crystal; space group; functional; volume at 300 K [Å³/atom]; density at 300 K [g/cm³]; static bulk modulus [GPa]; bulk modulus at 0 K [GPa]; bulk modulus at 300 K [GPa]; heat capacity at constant pressure at 300 K [J/(mol K)]; measured
CoNbO4; C2/m, monoclinic; r2SCAN+U; 11.84; 5.04; 192; 188; 187; 106.2; volume = 11.76 Å³/atom (diffraction)
MnSiO3 clinopyroxene; -; r2SCAN+U; 11.65; 3.74; 69; 67; 66; 86.0; "volume = 11.39 Å³/atom (diffraction), density = 3.819 g/cm³ (primitive clinopyroxene), bulk modulus = 102 GPa (clinopyroxene P21/c); MnSiO3 (rhodonite, P-1): heat capacity = 86.4 J/(mol K) (298.15 K)"
orthorhombic perovskite YScO3; -; r2SCAN; 12.38; 4.88; 176; 172; 170; 99.5; density = 4.931 g/cm³ (perovskite, from unit-cell volume)
Ti2Bi; I4/mmm, tetragonal; r2SCAN; 21.72; 7.76; 73; 72; 70; 72.9; -
HfMoSi; Pnma, orthorhombic; r2SCAN; 16.56; 10.11; 196; 194; 191; 68.1; -
Mg2SeS; P3m1; r2SCAN; 24.63; 2.69; 54; 53; 53; 90.0; -
In3AlAs4; P-43m, cubic; r2SCAN+rVV10; 26.77; 5.20; 64; 63; 63; 187.2; -
CoPt3; Pm-3m, cubic; r2SCAN; 14.63; 18.27; 242; 239; 232; 100.4; volume = 14.06 Å³/atom (diffraction)
Ga3AlP4; P-43m, cubic; r2SCAN; 20.49; 3.65; 88; 87; 86; 172.0; -
γ-GaSe; -; r2SCAN+rVV10; 24.76; 4.99; 26; 25; 24; 47.2; "GaSe (P-6m2): bulk modulus = 28.6 GPa (the Reuss average, which is a lower bound, from measured elastic constants), heat capacity = 47.9 J/(mol K) (calorimetry 60-300 K); GaSe (P63/mmc): volume = 24.24 Å³/atom (diffraction); GaSe (phase not stated): density = 5.03 g/cm³ (298 K)"
gamma-MoC; P-6m2; r2SCAN; 10.42; 8.61; 360; 353; 351; 35.2; "density = 8.774 g/cm³ (WC type, 298 K, theoretical, from lattice constants); MoC (phase not stated): heat capacity = 30.88 J/(mol K) (298.15 K)"
TaN; P-62m, hexagonal; r2SCAN; 11.44; 14.15; 325; 320; 317; 36.4; volume = 11.34 Å³/atom (diffraction), density = 14.36 g/cm³ (hexagonal, theoretical density), bulk modulus = 288 GPa (powder, synchrotron X-ray diffraction in a diamond anvil cell), heat capacity = 41 J/(mol K) (ε, hexagonal)